Simulation summary

formula; symmetry; system; experiment; theory; result
NaY(SO4)2; P21/m; -; -; r²SCAN; volume 13 Å³/atom
Sc3Au4Zn2; C2/m; -; -; r²SCAN; "field gradient Vzz (Zn) -2.28 ×10²¹ V/m²; field gradient's asymmetry (Zn) 0.60; quadrupole coupling size (Zn) 6.71 MHz; highest NQR line (Zn) 1.90 MHz"
Sc5Mg2Co2Pd; P4/mbm; -; -; r²SCAN; "electrons per atom (filled shells, Sc 3d) 2.0; band centre from the Fermi level (filled shells, Sc 3d) -1.53 eV; electrons per atom (filled shells, Co 3d) 8.0; band centre from the Fermi level (filled shells, Co 3d) -1.70 eV; electrons per atom (filled shells, Pd 4d) 9.3; band centre from the Fermi level (filled shells, Pd 4d) -3.55 eV"
LiCoF4; P21/c; -; -; r2SCAN+U; elastic constant (C46) -17.9 GPa
Sn; R-3m; -; Sn (I41/amd): volume 27.06 Å³/atom (298 K, diffraction); HSE06; volume 27 Å³/atom
LaOsGe3; I4mm; -; -; r²SCAN; "electron phonon coupling lambda 0.39; three lowest branches share of lambda 23 %; superconducting temperature 0.22 K; superconducting temperature anisotropic 0.25 K; superconducting temperature by McMillan's formula 0.25 K; superconducting temperature by Allen and Dynes formula 0.25 K"
NbS3-I; -; V_S, on the 2i (0.38, 0.38, 0.19) site; -; HSE06; "transition level above valence band (+2/+1) 0.21 eV; transition level below conduction band (+2/+1) 0.88 eV; transition level above valence band (+1/0) 0.22 eV; transition level below conduction band (+1/0) 0.88 eV"
CdZnSn2As4; I-4; 119Sn Mössbauer spectroscopy; -; r2SCAN+rVV10; mean isomer shift against CaSnO3 or SnO2 1.80 mm/s
Ti2TaNbC4; Pmm2; -; -; PBEsol; formation energy -0.8 eV/atom
Na2PbRh2O6; C2/m; -; -; r²SCAN; volume 13 Å³/atom
Nb2Pd3Ag; P4mm; -; -; HSE06; calculated band gap 0.0 eV
CuIn0.75B0.25Se2; I-42d; random-alloy phase; -; r²SCAN; volume 22 Å³/atom